## Ca2Ni3CuSn4 (P-4m2)
r2SCAN results
mean atomic volume: 19.9 Å³ per atom

## BaCa3Rh6Cu2 (R3m)
HSE06 results
mean atomic volume: 18.0 Å³ per atom

## 1T-palladium diselenide, at 10 GPa
LDA results
mean atomic volume: 17.1 Å³ per atom
observed: PdSe2 (Pbca) at ambient pressure: volume = 21.20 Å³/atom (diffraction)

## SrLaRu2Si2 (P4mm)
PET-OMAD-S (machine-learned potential) results
mean atomic volume: 21.2 Å³ per atom

## GaAlS3 (P31c)
r2SCAN results
mean atomic volume: 20.9 Å³ per atom

## PuPdPt2 (No. 123)
r2SCAN results
mean atomic volume: 17.6 Å³ per atom

## CaMgNi4 (No. 216)
OFR2 results
mean atomic volume: 13.7 Å³ per atom

## SrCa2PbS4 (Imma)
r2SCAN+rVV10 results
mean atomic volume: 24.8 Å³ per atom

## La3CTe (No. 62)
r2SCAN+rVV10 results
mean atomic volume: 27.7 Å³ per atom

## bismuth tungstate (Bi2WO6) (No. 41)
HSE06 results
mean atomic volume: 14.1 Å³ per atom
observed: Bi2WO6 (Pca21): volume = 13.55 Å³/atom (diffraction)

## HfTa2N (P4/nmm)
r2SCAN results
mean atomic volume: 15.1 Å³ per atom

## hawleyite (cadmium sulfide)
r2SCAN results
mean atomic volume: 25.5 Å³ per atom
observed: volume = 24.81 Å³/atom (diffraction)

## Au4H4SeS3 (No. 8)
rVV10 results
mean atomic volume: 19.3 Å³ per atom

## La2Cu3 (Cmcm)
r2SCAN results
mean atomic volume: 22.4 Å³ per atom

## TaTi (No. 129), +3% biaxial strain in the (100) plane
SCAN results
mean atomic volume: 17.7 Å³ per atom

## H2CdO2 (Cm), +1% biaxial strain in the (001) plane
BEEF-vdW results
mean atomic volume: 10.9 Å³ per atom
observed: unstrained H2CdO2 (Cm): volume = 9.85 Å³/atom (diffraction)

## Zn4Ga (No. 12)
r2SCAN results
mean atomic volume: 15.3 Å³ per atom

## cobalt(III) phosphate (CoPO4) (No. 33)
r2SCAN+U results
mean atomic volume: 14.7 Å³ per atom

## erbium dichloride (ErCl2) (No. 194)
vdW-DF-cx results
mean atomic volume: 24.7 Å³ per atom

## CuNiAuIn2 (No. 8)
PET-OMat-S (machine-learned potential) results
mean atomic volume: 18.0 Å³ per atom

## magnesium orthosilicate (Mg2SiO4) (No. 122), at 6 GPa
LDA results
mean atomic volume: 10.0 Å³ per atom
observed: Mg2SiO4 (Pnma) at ambient pressure: volume = 10.33 Å³/atom (298 K, diffraction)

## RbAuTe2 (P4/mbm)
r2SCAN+rVV10 results
mean atomic volume: 34.7 Å³ per atom

## V2NiRh9 (No. 123)
r2SCAN results
mean atomic volume: 13.3 Å³ per atom

## PbTaNbO6 (No. 1)
r2SCAN results
mean atomic volume: 14.9 Å³ per atom

## K2NaBi (No. 216)
HSE06 results
mean atomic volume: 35.4 Å³ per atom

## Ca4Cu3Ag3Ga2 (No. 166), 1 + 1 superlattice
r2SCAN results
mean atomic volume: 19.7 Å³ per atom

## YRuIrP2 (No. 119)
r2SCAN results
mean atomic volume: 15.5 Å³ per atom

## TiGeO4 (I-4), +0.75% biaxial strain in the (001) plane
rigid-ion Morse (force field) results
remark: doubtful
mean atomic volume: 22.1 Å³ per atom

## B6AlP5As2 (No. 160)
PET-OMat-S (machine-learned potential) results
mean atomic volume: 13.3 Å³ per atom

## Pt5Te4 (No. 14)
r2SCAN results
mean atomic volume: 21.9 Å³ per atom

## SrCuZn2 (R3m)
r2SCAN results
mean atomic volume: 21.6 Å³ per atom

## Ba2Mg2Zn (No. 15)
r2SCAN results
mean atomic volume: 35.0 Å³ per atom